compound, symmetry, theory, result, experiment
indium monotelluride-II (InTe), -, r²SCAN, mean linear expansion coefficient α at room temperature 23.23 ×10⁻⁶ K⁻¹; macroscopic Grüneisen parameter at room temperature 2.354; isobaric heat capacity at room temperature 52.26 J/(mol K); entropy at 298.15 K 100.62 J/(mol K), "InTe (I4/mcm): heat capacity 50.68 J/(mol K) (298.15 K, adiabatic calorimetry), standard entropy 105.7 J/(mol K) (298 K)"
ZrScMgS4, "Imma, no. 74", r²SCAN, energy above the hull (EAH) 47 meV/atom; crystal binding energy relative to isolated atoms 5.21 eV per atom; total DOS at the Fermi energy 0.37 per eV per atom; bare electronic specific heat coefficient γ 6.09 mJ/(mol K²); theoretical density 3.17 g cm⁻³, -
Li2AlO4B, "P2_1/c, no. 14", r²SCAN, vib. entropy (50 K) 4.0 J/(mol K); vib. entropy (100 K) 19.2 J/(mol K); vib. entropy (200 K) 61.6 J/(mol K); vib. entropy (298 K) 104.0 J/(mol K); vib. entropy (600 K) 208.8 J/(mol K); vib. entropy (1000 K) 300.8 J/(mol K), -
Ni3Sc2Ge, "P6_3/mmc, no. 194", PBEsol+DMFT, electronic specific-heat coefficient γ 8.628 mJ/(mol K²), -
TiGeSi, "C2/c, no. 15", r²SCAN+DMFT at 600 K with a fixed double counting, "magnetic-ion character at the poorer band edge in DMFT, set to 0 if gapless or if a wide band determines the gap 0.00 %; electronic heat capacity coefficient by DMFT 2.64 mJ/(mol K²)", -
B20 FeGe, P213, r²SCAN, energy above the hull (EAH) 164 meV/atom; crystal binding energy relative to isolated atoms 4.16 eV per atom; total DOS at the Fermi energy 0.30 per eV per atom; bare electronic specific heat coefficient γ 1.42 mJ/(mol K²); theoretical density 8.10 g cm⁻³, "Sommerfeld coefficient 10.6 mJ/(mol K²) (at low temperatures, from the heat capacity, on single crystals)"
RuNa3H7, "P4_2/mnm, no. 136", r²SCAN, heat capacity at 50 K and constant volume 36 J/(mol K); heat capacity at 100 K and constant volume 75 J/(mol K); heat capacity at 200 K and constant volume 116 J/(mol K); heat capacity at 298 K and constant volume 146 J/(mol K); heat capacity at 600 K and constant volume 205 J/(mol K); heat capacity at 1000 K and constant volume 240 J/(mol K), -
Mg3ZrCu8, P3m1, r²SCAN, energy above the hull (EAH) 3 meV/atom; crystal binding energy relative to isolated atoms 3.64 eV per atom; total DOS at the Fermi energy 0.56 per eV per atom; bare electronic specific heat coefficient γ 15.8 mJ/(mol K²); theoretical density 6.57 g cm⁻³, -
Bi2MgSnO6, P21/c, "r²SCAN, harmonic, at constant volume", "molar heat capacity at constant volume at 298 K (harmonic, r²SCAN) 205 J/(mol K)", -
AuYSrSi3, "Fmmm, no. 69", r²SCAN, energy above the hull (EAH) 34 meV/atom; crystal binding energy relative to isolated atoms 4.63 eV per atom; total DOS at the Fermi energy 0.41 per eV per atom; bare electronic specific heat coefficient γ 5.76 mJ/(mol K²); theoretical density 5.90 g cm⁻³; spin-orbit-corrected formation energy per atom -0.749 eV per atom, -
BiBaKPoO6, "P2_1/m, no. 11", r²SCAN, energy above the hull (EAH) 6 meV/atom; crystal binding energy relative to isolated atoms 4.08 eV per atom; total DOS at the Fermi energy 0.10 per eV per atom; bare electronic specific heat coefficient γ 2.4 mJ/(mol K²); theoretical density 7.11 g cm⁻³; spin-orbit-corrected formation energy per atom -1.515 eV per atom, -
W6BaO18, "C2/m, no. 12", r²SCAN+U, energy above the hull (EAH) 1 meV/atom; total DOS at the Fermi energy 0.11 per eV per atom; bare electronic specific heat coefficient γ 6.8 mJ/(mol K²); theoretical density 7.52 g cm⁻³; D(EF) with spin-orbit interaction 0.14 per eV per atom, -
Ag3Sn in which lead replaces 3 of 6 tin atoms, -, r²SCAN, ΔV/V on formation from the elements -4.30 %; formation energy relative to the pure elements 0.0264 eV/atom; decomposition energy (compound minus competing phases) 0.033 eV/atom, -
Al2Pt9Hf, "P4/mmm, no. 123", r²SCAN, energy above the hull (EAH) 3 meV/atom; crystal binding energy relative to isolated atoms 6.26 eV per atom; total DOS at the Fermi energy 0.53 per eV per atom; bare electronic specific heat coefficient γ 15.1 mJ/(mol K²); theoretical density 18.13 g cm⁻³; spin-orbit-corrected formation energy per atom -0.848 eV per atom, -
ZnRh2Ni, "P4/mmm, no. 123", r²SCAN, energy above the hull (EAH) 50 meV/atom; crystal binding energy relative to isolated atoms 4.42 eV per atom; total DOS at the Fermi energy 0.65 per eV per atom; bare electronic specific heat coefficient γ 6.12 mJ/(mol K²); theoretical density 10.69 g cm⁻³, -
V13Mo2, P-1, r²SCAN, energy above the hull (EAH) 5 meV/atom; crystal binding energy relative to isolated atoms 4.85 eV per atom; total DOS at the Fermi energy 1.07 per eV per atom; bare electronic specific heat coefficient γ 37.8 mJ/(mol K²); theoretical density 6.90 g cm⁻³, -
AgZnCr4S8, F-43m, r²SCAN, vib. entropy (50 K) 28 J/(mol K); vib. entropy (100 K) 99 J/(mol K); vib. entropy (200 K) 253 J/(mol K); vib. entropy (298 K) 371 J/(mol K); vib. entropy (600 K) 601 J/(mol K); vib. entropy (1000 K) 776 J/(mol K), -
SrFe2O4, P21/m, r²SCAN+U, heat capacity at 50 K and constant volume 16.1 J/(mol K); heat capacity at 100 K and constant volume 54.6 J/(mol K); heat capacity at 200 K and constant volume 112.7 J/(mol K); heat capacity at 298 K and constant volume 140.0 J/(mol K); heat capacity at 600 K and constant volume 164.5 J/(mol K); heat capacity at 1000 K and constant volume 170.8 J/(mol K), -
Hf4GeAs3, "P-3m1, no. 164", r²SCAN, energy above the hull (EAH) 0.0 meV/atom; crystal binding energy relative to isolated atoms 5.79 eV per atom; total DOS at the Fermi energy 0.32 per eV per atom; bare electronic specific heat coefficient γ 6.08 mJ/(mol K²); theoretical density 10.57 g cm⁻³; spin-orbit-corrected formation energy per atom -1.048 eV per atom, -
TaTiBa2O6, "Fm-3m, no. 225", r²SCAN, minimum optical phonon frequency ω_min at the Γ point (imaginary modes negative) 127.3 1/cm; mean linear expansion coefficient α at room temperature 7.868 ×10⁻⁶ K⁻¹; macroscopic Grüneisen parameter at room temperature 1.665; isobaric heat capacity at room temperature 206.6 J/(mol K); entropy at 298.15 K 215.2 J/(mol K), -
rock-salt SrS, Fm-3m, GGA-PBEsol, mean linear expansion coefficient α at room temperature 13.35 ×10⁻⁶ K⁻¹; macroscopic Grüneisen parameter at room temperature 1.452; isobaric heat capacity at room temperature 48.08 J/(mol K); entropy at 298.15 K 67.74 J/(mol K), "linear thermal expansion coefficient 14 10⁻⁶/K (rock salt, 298 K), heat capacity 48.7 J/(mol K) (298 K), standard entropy 68.2 J/(mol K) (cubic, 298 K)"
Bi2Se2S, "R-3m, no. 166", r²SCAN+rVV10, heat capacity at 50 K and constant volume 60.0 J/(mol K); heat capacity at 100 K and constant volume 97.5 J/(mol K); heat capacity at 200 K and constant volume 116.5 J/(mol K); heat capacity at 298 K and constant volume 121.0 J/(mol K); heat capacity at 600 K and constant volume 124.0 J/(mol K); heat capacity at 1000 K and constant volume 124.5 J/(mol K), -
IrV2O7, C2/c, "PET-MAD, harmonic, at constant volume, on a structure that the potential relaxed and DFT didn't", harmonic vibrational heat capacity at T = 298 K using a machine-learning force field (MLFF) 182 J/(mol K), -
Fe4CoSiB2, I4/mcm, r²SCAN, energy above the hull (EAH) 82 meV/atom; crystal binding energy relative to isolated atoms 5.28 eV per atom; total DOS at the Fermi energy 0.73 per eV per atom; bare electronic specific heat coefficient γ 13.76 mJ/(mol K²); theoretical density 7.11 g cm⁻³, -
Ni6Co3S8, Imm2, r²SCAN, energy above the hull (EAH) 22 meV/atom; crystal binding energy relative to isolated atoms 4.32 eV per atom; total DOS at the Fermi energy 0.63 per eV per atom; bare electronic specific heat coefficient γ 25.2 mJ/(mol K²); theoretical density 5.30 g cm⁻³, -
HfZr2C3, P-3m1, r²SCAN, vib. entropy (50 K) 4.2 J/(mol K); vib. entropy (100 K) 22.2 J/(mol K); vib. entropy (200 K) 67.2 J/(mol K); vib. entropy (298 K) 107.4 J/(mol K); vib. entropy (600 K) 196.8 J/(mol K); vib. entropy (1000 K) 269.4 J/(mol K), -
V2Co, I4/mcm, PBEsol+DMFT, electronic specific-heat coefficient γ 10.788 mJ/(mol K²), -
V2Si5C7, "R3m, no. 160", PBEsol+DMFT, electronic specific-heat coefficient γ 17.00 mJ/(mol K²), -
calcium fluoride (CaF2), "Pnma, no. 62", "r²SCAN, harmonic", r2SCAN ratio of the top to the bottom of the first phonon gap (1 if gapless) 1; r2SCAN-calculated energy of zero-point motion 47.5 meV/atom; DFT (r2SCAN) vibrational entropy at T = 298 K 70.8 J/(mol K), "CaF2 (fluorite, Fm-3m): standard entropy 68.87 J/(mol K) (298.15 K)"
W2VCN2, "C2, no. 5", PBEsol+DMFT, electronic specific-heat coefficient γ 6.054 mJ/(mol K²), -
MnZr5, "P4/mmm, no. 123", r²SCAN, energy above the hull (EAH) 76 meV/atom; crystal binding energy relative to isolated atoms 5.25 eV per atom; total DOS at the Fermi energy 1.13 per eV per atom; bare electronic specific heat coefficient γ 16.02 mJ/(mol K²); theoretical density 6.46 g cm⁻³, -
Pu6PaO12, "R-3, no. 148", r²SCAN, energy above the hull (EAH) 0.0 meV/atom; crystal binding energy relative to isolated atoms 6.76 eV per atom; total DOS at the Fermi energy 0.92 per eV per atom; bare electronic specific heat coefficient γ 41.0 mJ/(mol K²); theoretical density 10.74 g cm⁻³; spin-orbit-corrected formation energy per atom -3.598 eV per atom, -